Simulation summary

DFT (r2SCAN) predicts that Na3CuF5 (C2/c) (remark: the magnetic order is undecided) has a max. atomic moment of 0.74 Bohr magnetons, a saturation magnetic polarisation J_s of 0.10 T and an energy change from FM to the most stable non-FM ordering of 0.0 meV per magnetic atom. DFT (PBEsol) predicts that TiV₃O₈ (No. 8) (under biaxial strain of -2.4% in the (001) plane) has a density of states N(E) averaged over approximately E_F ± 0.4 eV of 0.407 states/eV per atom, a degree of spin polarisation around E_F of 82.78 %, a maximum local spin moment of 1.058 Bohr magnetons, a strain-induced change in total energy of 14.17 meV/atom and an avg. in-plane stress (+ = tension) of -8.043 GPa. DFT (r2SCAN) gives Li₂NiSn₂ (No. 139) a total magnetic moment per atom of 0.00 Bohr magnetons per atom. hybrid DFT (HSE06) gives SrCm2O4 (Cmcm) a calculated E_gap of 3.69 eV. DFT (r2SCAN) predicts that B3 zinc(II) oxide (uniaxially strained by +1.2% along [110]) has a volume of 11.9 Å^3/atom. As measured, unstrained ZnO (P63mc) has a volume of 11.90 Å³/atom (293 K, diffraction). hybrid DFT (HSE06) gives tungsten(VI) oxide (No. 9) a calculated min. direct gap of 4.65 eV and a calculated density of 5.74 g cm⁻³. In the lab, WO3 (P21/c) shows a smallest direct gap of 3.5 eV (direct optical gap, photoelectrochemical) and a density of 7.16 g/cm³ (specific gravity). r2SCAN+rVV10 predicts that ThOs (Pm-3m) has a calculated density of 15.68 g cm⁻³, an atomisation energy per atom of 7.56 eV atom⁻¹ and an electronic density of states at the Fermi level N(E_F) of 0.311 per eV per atom. DFT (r2SCAN) gives gallium sesquisulfide (No. 8) a volume of 22.4 Å^3/atom. Experiment gives Ga2S3 (Cc) a volume of 21.34 Å³/atom (294 K, diffraction).